DFT results

Task: estimate the DFT (PBEsol) result for L10 ZnPt.
Answer: elastic Debye temperature 303.8 K

Q: What does r2SCAN meta-GGA give for Tc3B4C (P63/mmc)?
A: The density is 7.92 g/cm³, the energy above competing phases is 78 meV/atom, the cohesive energy is 6.70 eV/atom and the states at Fermi level is 0.29 per eV per atom.

Task: estimate the r2SCAN+rVV10 result for NaLi4AuO4 (C2/m).
Answer: energy of formation -1.6 eV per atom

Q: What does PBEsol+D3(BJ) give for α-Sn (Fd-3m)?
A: The density of states within about 0.2 eV of the Fermi level is 0.065 states/eV per atom.

Task: estimate the HSE06 hybrid DFT result for InAuBa2O6 (#225).
Answer: computed least direct gap 1.27 eV

Q: What does DFT (PBEsol) give for pyrochlore In2Ge2O7 (pressure: 1.5 GPa)?
A: The computed smallest direct gap is 1.444 eV.
Experiment gives In2Ge2O7 (C2/m) at ambient pressure a band gap of 4.43 eV.

Task: estimate the PBEsol, at 300 K with vibrations result for rocksalt ThGe.
Answer: volume at 300 K with vibrations by PBEsol 27.36 Å³ per atom
As measured, it has a volume of 27.63 Å³/atom (diffraction).

Task: estimate the DFT (PBE) result for A15 IrNb3.
Answer: density of states within about 0.2 eV of the Fermi level 0.675 states/eV per atom

Task: estimate the DFT (PBEsol) result for PtS (P42/mmc) (at 2.5 GPa).
Answer: lattice constant a 3.440 Å, lattice constant c 6.068 Å, density 10.51 g/cm³, mean distance to the nearest neighbour 2.293 Å, shortest distance from S to its first shell of neighbours 2.293 Å and longest distance from S to its first shell of neighbours 2.293 Å
In experiments on PtS (P42/mmc) at ambient pressure, the density is 10.04 g/cm³ (298 K). In experiments on PtS (tetragonal, P42/mmc) at ambient pressure, a = 3.48, c = 6.11 Å (X-ray diffraction).

Task: estimate the DFT (PBEsol) result for PtRu (#166) (under biaxial strain of +0.5% in the (0001) plane).
Answer: lowest optical phonon at the zone centre (negative if imaginary) 122.3 cm⁻¹

Task: estimate the PBEsol on HSE06 bands + spin-orbit coupling result for Na2Te (#225) (-1.6% uniaxial deformation along [110]).
Answer: electron mobility at 300 K (mean over directions) 133.5 cm²/(V s), electron mobility at 300 K (along the stress) 133.4 cm²/(V s) and electron mobility at 300 K (across the stress, on average) 133.5 cm²/(V s)

Task: estimate the r2SCAN meta-GGA result for GaInBAs3 (#44).
Answer: volume 21 Å³ per atom

Q: What does r2SCAN+rVV10, for the best-conducting or the mean polarisation give for CaTeBrF (#11)?
A: The energy of the lowest plasmon for the best-conducting or the mean polarisation is 1.44 eV.

Task: estimate the r2SCAN+rVV10 result for Y2PtGe3 (P6/mmm).
Answer: volume 20 Å³ per atom

Task: estimate the DFT (PBEsol) result for T2-Al2MgC2 (#164) (+1% uniaxial deformation along [11-20]).
Answer: shear modulus (Hill average) 93.70 GPa, Young's modulus (Hill average) 228.4 GPa, energy relative to the unstrained cell 0.841 meV/atom, uniaxial stress, positive in tension 2.480 GPa and Poisson's ratio (Hill average) 0.219

Q: What does DFT (PBE) give for ScGd3O6 (#148)?
A: The volume is 15 Å³ per atom.

Q: What does r2SCAN meta-GGA give for RbNbO3 (R3m)?
A: The electronic permittivity by r2SCAN is 4.68.

Q: What does r2SCAN meta-GGA give for Li3Ga2H12B (#13)?
A: The density is 1.59 g/cm³, the energy above competing phases is 16 meV/atom and the cohesive energy is 2.70 eV/atom.

Q: What does the Bethe-Salpeter equation (on r2SCAN's bands) give for NiK2S2 (#71)?
A: The binding energy of the lowest singlet exciton by the Bethe-Salpeter equation is 0.929 eV, the separation of the lowest singlet from the first that isn't dark is 780 meV and the height of the lowest singlet exciton above the lowest triplet is 688.3 meV.

Q: What does PBEsol on HSE06 bands + spin-orbit coupling give for GaYN2 (#115) (under biaxial strain of -0.75% in the (110) plane) (remark: doubtful)?
A: The electron mobility at 300 K (mean over directions) is 500.1 cm²/(V s), the electron mobility at 300 K (in the strained plane, on average) is 504.8 cm²/(V s) and the electron mobility at 300 K (normal to the strained plane) is 490.6 cm²/(V s).

Task: estimate the r2SCAN meta-GGA result for BeOsGe (#107).
Answer: density 12.40 g/cm³, energy above competing phases 13 meV/atom and cohesive energy 5.42 eV/atom

Q: What does DFT (PBE) give for L21 GaMnNi2?
A: The energy of formation is -0.3 eV per atom.
Experiment gives it a formation enthalpy of -119 kJ/mol, or -0.309 eV per atom (by high-temperature direct reaction calorimetry).

Q: What does rev-vdW-DF2 give for Mo2Nb (#139)?
A: The density of states within about 0.2 eV of the Fermi level is 0.518 states/eV per atom and the mean Fermi velocity is 7.475 10⁵ m/s.

Task: estimate the r2SCAN meta-GGA result for HfLu2O5 (#2).
Answer: computed least direct gap 4.46 eV